With r²SCAN, we obtain for La3Rh4Si2 [C2/m, monoclinic] an imaginary part of the interband dielectric function at 3 eV of 14 and an imaginary part of the interband dielectric function at 5 eV of 7.0. Calculations on cadmium metagermanate ilmenite [R-3, rhombohedral] with r²SCAN yield a net magnetization of 0.0 μB/atom. Calculations on the Ta3N5 (001)/MgAl2Se4 (0001) interface with r²SCAN+rVV10 yield an ideal work of separation (W_sep) of 0.39 J/m², a minimum interfacial distance of 3.01 angstrom and an interface dipole potential of 0.72 eV. With r²SCAN, we obtain for La6YAl [P4/mmm, tetragonal] a CIELAB lightness L* of 87, a CIE a* of -1, a b* of 1 and a chroma C* of 2. With GGA-PBEsol, we obtain for Ta4TiN5 [P-6m2, hexagonal] a wavenumber of the lowest-lying optical phonon at the Brillouin zone centre (negative if imaginary) of 81.12 cm⁻¹, a 300 K lattice-scattering resistivity in the basal plane of 21.06 micro-ohm cm, a c-axis electron-phonon resistivity at room temperature of 121.9 micro-ohm cm, an electron-phonon mass enhancement parameter λ of 0.263 and an electron mean free path λ (300 K) of 14.56 nm. Calculations on C11H11ClN2O4 [P21, monoclinic] with r²SCAN+rVV10 yield a ΔE_hull of 255 meV atom⁻¹, a cohesion energy of 4.91 eV per atom and a density of 1.65 g/cm3. Calculations on Tl2Ca2RuO6 [C2/m] with r²SCAN yield a formation enthalpy of -1.7 eV per atom. Calculations on the YF3 (010)/Mg2Ge (110) heterojunction with r²SCAN+rVV10 with HSE06 band edges yield an E_v(film) - E_v(substrate) of -7.40 eV and an E_c(film) - E_c(substrate) of 2.49 eV. With r²SCAN, we obtain for Ac2MnNpO8 [P-1, triclinic] a m_e* of 28.00 m0. Measurements on La3NbO7 (Cmcm) find a volume of 15.01 Å³/atom (diffraction). With MACE-MPA-0 (machine-learned potential), we obtain for La3NbO7 [Cmcm, orthorhombic] a volume of 15 Å³/atom. Calculations on LiGe2VO6 [P21/c, monoclinic] with r²SCAN+U shifted to the HSE06 gap yield a refractive index at 589 nm nearly normal to the ab plane of 1.81, a b-axis refractive index at 589 nm of 1.87 and a RI at 589 nm (vibration direction 10° from a) of 1.88. When the interface of GaAs with Ga2O3 is measured, the valence band offset is 2.6 eV (GaAs's edge is the higher, film, oxide grown by MBE, internal photoemission) and the conduction band offset is 0.8 eV (Ga2O3's edge is the higher, film, oxide grown by MBE, internal photoemission). With r²SCAN+rVV10 with HSE06 band edges, we obtain for the GaAs (110)/monoclinic Ga2O3 (100) heterojunction an E_v(film) - E_v(substrate) of 2.83 eV and an E_c(film) - E_c(substrate) of -0.0368 eV. Calculations on Pt2AuCu [P4/mmm, tetragonal] with TPSS (remark: doubtful: it includes the strain energy of another functional's geometry) yield a formation enthalpy of 0.0 eV per atom. Calculations on Li6NI3 [Fm-3m] with HSE yield a calculated band gap of 3.6 eV. Calculations on PdAu4In2 [Cmmm, orthorhombic] with r²SCAN (remark: metallic, and in good metals electrons carry most of the heat) yield an electronic part of the thermal conductivity at room temperature derived from the electrical resistivity via the W–F law of 47 W/m·K, a B/G ratio of 4.72, a v_l of 3.31 km/s, a v_t of 1.34 km/s, a Debye-averaged speed of sound of 1.52 km/s, a Debye temperature T_D of 169 K and a minimum lattice thermal conductivity κ_min of 0.46 W/m·K. Calculations on V2Ru2Ge [R-3m, rhombohedral] with a learned potential, at 300 K with vibrations, on a structure that the potential relaxed and DFT didn't yield a finite-temperature volume V at room temperature (MLIP, vibrations included) of 13.36 Å³/atom.